With r2SCAN+rVV10, we obtain for MoO(AsF$_{6}$)F$_{3}$ [#14] an electrons per atom (filled shells, O 2p) of 4.3, a band centre from the valence band top (filled shells, O 2p) of -1.47 eV, an electrons per atom (filled shells, F 2p) of 5.5 and a band centre from the valence band top (filled shells, F 2p) of -2.13 eV.

Calculations on alpha-BiB$_{3}$O$_{6}$ [#5] with r²SCAN yield a shear modulus of 32 GPa and a Young's modulus of 79 GPa.

Calculations on CaCoPt$_{2}$Si$_{2}$ [#65] with r²SCAN yield a resistivity times mean free path along worst axis of 28.6 ×10⁻¹⁶ Ω m².

With MS1, we obtain for a neutral O monovacancy (VO) in Rb$_{5}$AuO$_{2}$Po [#123] (36-atom cell, μ$_{i}$ = μ$_{i}$(pure element)) (remark: doubtful: it includes the strain energy of another functional's geometry) a defect formation energy of 3.60 eV.

With r²SCAN, we obtain for ZrWRe2N6 [Cmcm] a density of 10.62 g/cm³, an energy above competing phases of -121 meV/atom and a cohesive energy of 6.47 eV/atom.

Calculations on ZrFeB$_{4}$ [#65] with r²SCAN yield an elastic constant (C11) of 616 GPa, an elastic constant (C12) of 94.5 GPa, an elastic constant (C13) of 78.7 GPa, an elastic constant (C22) of 569 GPa, an elastic constant (C23) of 75.5 GPa and an elastic constant (C33) of 380 GPa.

With r2SCAN with HSE06 band edges, we obtain for a H interstitial (H$_{i}$) in CaO$_{2}$ [#15] (remark: further charges may be stable) a zero phonon line (electron capture at charge 0) of 3.58 eV, a relaxation energy (electron capture at charge 0) of 1.29 eV, a mean phonon energy (electron capture at charge 0) of 91 meV, a lower bound on the Huang Rhys factor (electron capture at charge 0) of 14.1, a classical barrier to nonradiative capture (electron capture at charge 0) of 1.02 eV and an emission peak if radiative (electron capture at charge 0) of 2.29 eV.

Calculations on a (010)-oriented La$_{2}$MgZnS$_{5}$ surface [#36] (S termination above S) with r²SCAN yield a surface energy of 0.62 J/m².

Calculations on C$_{11}$H$_{6}$AgNO$_{4}$ [#2] with r2SCAN+rVV10 yield a shear modulus of 8.4 GPa, a Young's modulus of 22.3 GPa, a Poisson ratio of 0.33, a density of 2.38 g/cm³, a hydrostatic bulk modulus of 17.5 GPa and a universal anisotropy index of 4.3.

Calculations on the XPS Nb 3d5/2 signal of orthorhombic CuNb$_{2}$O$_{6}$ with HSE06 yield a binding energy from the valence band top of 202.98 eV.

Calculations on CaOs$_{2}$O$_{6}$ [#162] with r²SCAN yield a field gradient Vzz (Ca) of -0.072 ×10²¹ V/m², a field gradient's asymmetry (Ca) of 0.00, a quadrupole coupling size (Ca) of 0.071 MHz, a highest NQR line (Ca) of 0.015 MHz, a field gradient Vzz (O) of 4.52 ×10²¹ V/m² and a field gradient's asymmetry (O) of 0.92.

Calculations on ScMg$_{2}$Ag$_{8}$ [#12] with r²SCAN yield a states at the Fermi level per eV per atom of its element (Sc 3d) of 0.88 and a states at the Fermi level per eV per atom of its element (Ag 4d) of 0.034.

With r²SCAN, we obtain for MoGaB [#63] an energy of formation of -0.32 eV per atom.

Calculations on NdTm3S6 [P21/m] with r²SCAN yield a rms displacement along one axis at 298 K (Nd) of 0.079 Å, a rms displacement along one axis at 298 K (Tm) of 0.083 Å and a rms displacement along one axis at 298 K (S) of 0.084 Å.

Calculations on P212121 ZnO2H2(001) on F-43m CdTe(110) with r2SCAN+rVV10 yield a work of separation of 0.660 J/m², a shortest distance across of 2.25 Å and an interface dipole of 0.597 eV.

With r2SCAN+rVV10, we obtain for La$_{3}$AgGeTe$_{7}$ [#173] a rms displacement along one axis at 0 K (Ag) of 0.051 Å, a rms displacement along one axis at 0 K (La) of 0.039 Å, a rms displacement along one axis at 0 K (Ge) of 0.043 Å and a rms displacement along one axis at 0 K (Te) of 0.040 Å.

With HSE06, we obtain for Ba$_{2}$ZnSbO$_{6}$ [#225] a sizes of the largest moments within atomic spheres (O) of 0.17 μB.

With r²SCAN, we obtain for Y$_{3}$Ni$_{4}$B$_{4}$N$_{3}$ [#139] a mean interband ε2 from 800 to 2500 nm of 13.

Calculations on Nb$_{5}$Si$_{3}$ [#69] with r²SCAN yield a lattice constant a of 9.313 Å, a lattice constant b of 9.314 Å and a lattice constant c of 11.88 Å.

With r2SCAN+rVV10, we obtain for Ce$_{3}$MnBi$_{5}$ [#193] an interband ε2 (0.5 eV) of 44, an interband ε2 (0.75 eV) of 36, an interband ε2 (1 eV) of 22, an interband ε2 (1.25 eV) of 22, an interband ε2 (1.5 eV) of 24 and an interband ε2 (2 eV) of 21.

Calculations on C$_{10}$H$_{9}$AuBrNS [#2] with r2SCAN+rVV10 yield a volume of 11.6 Å³ per atom. When C10H9AuBrNS (P-1) is measured, the volume is 12.16 Å³/atom (223 K, diffraction).

Calculations on a Sc-on-Mg substitution (ScMg) in MgPt$_{3}$O$_{6}$ [#65] (site fraction 1/4) with HSE06 (remark: doubtful: a hybrid seldom loses a moment, so this one has probably kept a false state from its start) yield a calculated widest gap near the Fermi level of 1.111 eV, a calculated gap between filled and empty levels of 0.000 eV, a net spin moment of the cell of 0.000 μB and a largest spin moment on one atom of 0.000 μB.

Calculations on a-In$_{0.58}$Sn$_{0.33}$Ga$_{0.09}$O$_{1.665}$ with r2SCAN with HSE06's shift (remark: a learned potential made the glass) yield a refractive index at 633 nm of 2.098.

Calculations on Zn$_{2}$Mn(PO$_{4}$)$_{2}$ [#2] with r2SCAN+U yield a mean Bader charge (Zn) of 1.43 e, a mean Bader charge (Mn) of 1.59 e, a mean Bader charge (P) of 3.87 e and a mean Bader charge (O) of -1.52 e.

With r2SCAN shifted to the HSE06 gap, we obtain for ordered In$_{0.25}$Ga$_{1.75}$O$_{3}$ [#2] a refractive index at long wavelengths of 1.87, an electronic permittivity of 3.50, a refractive index at 589 nm of 1.90, a birefringence at long wavelengths of 0.031, a birefringence at 589 nm of 0.028 and a Abbe number of 39.

With r2SCAN+U, we obtain for LuFe2O4 [R-3m] (remark: in its own antiferromagnetic order) a net moment of 0.00 μB per atom. When it is measured, the net moment is 0.414 μB/atom (a saturated moment, from the magnetisation).

With r2SCAN+D3(BJ), we obtain for Bi2Te3-type In$_{2}$Te$_{3}$ [#166] (+4.5% axial strain along [11$\bar{2}$0] at fixed cross-section) a mean distance to the nearest neighbour of 2.927 Å, a shortest distance from Te to its first shell of neighbours of 2.881 Å and a longest distance from Te to its first shell of neighbours of 3.229 Å.

With r2SCAN+SOC, we obtain for hole transport in Ti$_{2}$NiRuSb$_{2}$ [#122] (remark: The undoped crystal's own electrons and holes change the coefficient by 10 μV/K or more up to 10¹⁹ per cm³ at 600 K and up to 10²⁰ at 900 K, and the second set's often at heavier doping and lower temperature too. Those values, of which some even have their sign reversed, hang on the gap, and on giving electrons and holes the same relaxation time. HSE06 gives these bands a gap of 0.75 eV) a highest power factor over relaxation time (300 K) of 14 ×10¹⁰ W/(m K² s), a highest power factor over relaxation time (600 K) of 40 ×10¹⁰ W/(m K² s) and a highest power factor over relaxation time (900 K) of 60 ×10¹⁰ W/(m K² s).

With PET-MAD-S 1.6 (machine-learned potential), we obtain for ordered In$_{2}$As$_{0.5}$P$_{0.5}$Bi [#82] ((001) in-plane biaxial strain of +1.5%, no out-of-plane cell relaxation) an energy relative to the unstrained cell of 4.361 meV/atom and a mean in-plane stress, positive in tension of 1.399 GPa.

With r2SCAN+rVV10 with HSE06 band edges, we obtain for a F-on-S substitution (FS) in β-GeS$_{2}$ (site 4e, (x, y, z) = (0.22, 0.04, 0.38), μ limit with the lowest defect E$_{form}$) (remark: further charges may be stable) a formation energy with Fermi level at valence band top (charge +1) of -0.52 eV, a formation energy with Fermi level at valence band top (charge 0) of 1.43 eV and a formation energy with Fermi level at valence band top (charge -1) of 3.33 eV.

With r²SCAN, we obtain for NaInSb [#164] a volume of 31.6 Å³ per atom.

Calculations on IrAgZn$_{4}$ [#12] with r²SCAN (remark: metallic, and in good metals electrons carry most of the heat) yield a bulk over shear modulus of 3.43, a longitudinal sound speed of 4.03 km/s, a transverse sound speed of 1.85 km/s, a mean sound speed of 2.08 km/s, a Debye temperature of 255 K and a minimum lattice thermal conductivity of 0.73 W/(m K).